compound; space group; case; functional; remark; result; lab value
Na2Li(NH2)3; #84; -; HSE06 hybrid DFT; -; "high-frequency dielectric constant 2.59; refraction index 1.61; birefringence 0.018; normal-incidence reflectance below the band gap 0.055; high-frequency polarizability α_∞ 8.65 Å³ per formula unit"; -
V4Mo3Mn; #123; -; r2SCAN meta-GGA; -; "T_N 1200 K; mean-field ordering temperature 2150 K; Curie–Weiss temperature -2850 K; energy span of the magnon dispersion 836 meV; maximum spin wave speed c_max 130 km/s; min. magnon speed 57 km/s"; -
CaGa2O4; #57; -; r2SCAN meta-GGA; -; "effective electron mass in the c direction 0.30 m_0; a-axis electron effective mass 0.34 m_0; conduction-band effective mass along b 0.36 m_0"; -
Tl2HgSnSe4; I-42m; -; r2SCAN+rVV10 shifted to the HSE06 gap; -; "calculated absorption onset energy minus bandgap 0.61 eV; direct absorption edge (α = 10 μm⁻¹) 2.21 eV; direct absorption coefficient at 589 nm 7.2 per μm; maximum theoretical PV efficiency for a 0.5-micrometer-thick absorber (direct absorption only) 16.4 %"; -
Pd32C; P-43m; no spin; r2SCAN meta-GGA; -; "crystal density 11.61 g/cm3; crystal binding energy relative to isolated atoms 4.16 eV per atom; DOS at the Fermi level 1.943 per eV per atom"; -
BiInS3; P21/m; -0.8% biaxial strain in the (010) plane; DD-RSH-CAM; -; calculated band-gap energy 2.1 eV; BiInS3 (Pnma): band gap 1.3 eV (film, 500 nm, optical absorption)
cubic yttrium dodecaboride (100)/pyroxene-type BiGaO3 (001) interface; -; -; r2SCAN+rVV10; -; "shortest nearest-neighbor distance across the interface 1.42 Å; interface dipole (ID) -0.22 eV"; -
Ca2Mg2Zn; #36; -; r2SCAN meta-GGA; -; "mean Ca Bader volume 17.7 Å3; mean Mg Bader volume 25.0 Å3; mean Zn Bader volume 49.0 Å3"; -
Sc3Bi2; #166; -; PET-OMat-S (machine-learned potential); -; lowest optical-branch frequency at the BZ center (negative for an imaginary mode) 37.49 cm^-1; -
HfNb2Mo3; #123; -; r2SCAN meta-GGA; -; "reflectance at 450 nm 52 %; reflectance at 550 nm 53 %; reflectance at 633 nm 57 %; reflectance at 650 nm 58 %"; -
Tl2LaPuSe4; #10; -; r2SCAN+rVV10; -; "electron occupation of the 6s subshell per thallium atom 1.9; DOS-weighted average of E − E_VBM over occupied Tl 6s states -4.63 eV; electron occupation of the 6p subshell per thallium atom 0.9; electron occupation of the 5d subshell per lanthanum atom 1.8; electron occupation of the 4f subshell per lanthanum atom 0.2; DOS-weighted average of E − E_VBM over occupied La 4f states -1.63 eV"; -
Sr2FePaO6; #225; -; r2SCAN+U; -; magnitude of the spin contribution to the iron magnetic moment in the presence of SOC 4.00 μB; -
HfMoRu; #51; -; r2SCAN meta-GGA; -; net magnetic moment μ 0.0 Bohr magnetons per atom; -
SrYbSi4N7; #186; -; r2SCAN meta-GGA; -; "energy above the convex hull 0.0 meV per atom; crystal binding energy relative to isolated atoms 5.72 eV per atom; crystal density 5.18 g/cm3; formation energy E_f calculated with spin–orbit coupling (SOC) -1.421 eV per atom"; -
CaAl4S7; Pmn21; Al on S's site, site 4b at 0.24 0.82 0.35; HSE06 hybrid DFT; further charges may be stable; "E(3+/+) - E_VBM 1.95 eV; E_CBM - E(3+/+) 2.57 eV; E(+/-) - E_VBM 2.78 eV; E_CBM - E(+/-) 1.74 eV; E(-/3-) - E_VBM 4.07 eV; E_CBM - E(-/3-) 0.45 eV"; -
ZnMo8O10; #109; -; r2SCAN meta-GGA; -; E_form -1.7 eV per atom; -
TiF3; #65; -; r2SCAN+U; -; "shear modulus of elasticity 40.7 GPa; Young's modulus (Y) 108 GPa; Poisson coefficient 0.33; crystal density 2.83 g/cm3; bulk modulus 106 GPa; A^U 7.4"; TiF3 (R-3c): density 3 g/cm³ (powder)
Ca3LaY2Te6; C2/m; -; r2SCAN+rVV10; -; Fermi-level density of states g(E_F) in the presence of SOC 0.44 per eV per atom; -
PuCoGa; P-62m; -; r2SCAN meta-GGA; -; "magnitude of the spin contribution to the plutonium magnetic moment in the presence of SOC 4.38 μB; net μ_spin (SOC) 4.07 μB per formula unit"; -
Ca5NbN4F2; #38; -; r2SCAN meta-GGA; -; "mean Ca Bader volume 13.7 Å3; mean Nb Bader volume 12.2 Å3; mean N Bader volume 19.2 Å3; mean F Bader volume 14.9 Å3"; -
cristobalite-like GeSe2; I-42d; O on Se's site; HSE06 hybrid DFT; -; "E(0/2-) - E_VBM 2.37 eV; E_CBM - E(0/2-) 0.10 eV"; -
Gd6WO12; #148; -; r2SCAN meta-GGA; -; "calculated minimum vertical gap between the valence and conduction bands 3.30 eV; calculated SOC-corrected band gap 3.13 eV"; -
NpIr2Si2; #129; (100) slab, slab thickness = 4.1 Å; PET-OMat-S (machine-learned potential); not the ground state; E_surf 1.6 J/m²; -
Mo2Pd3; I4/mmm; -; r2SCAN meta-GGA; -; average volume per atom 15 Å³ per atom; -